lanthanum metaphosphate (C222$_{1}$)
functional: r²SCAN
theoretical density: 3.42 g/cm3
ΔE vs. competing phases: -10 meV atom⁻¹
E$_{coh}$: 5.78 eV/atom
observed: LaP3O9 (amorphous): density = 3.26 g/cm³ (melt-quenched glass)

α-hafnium
functional: DFT-LDA
V/N: 20.6 A^3/atom
observed: volume = 22.38 Å³/atom (diffraction)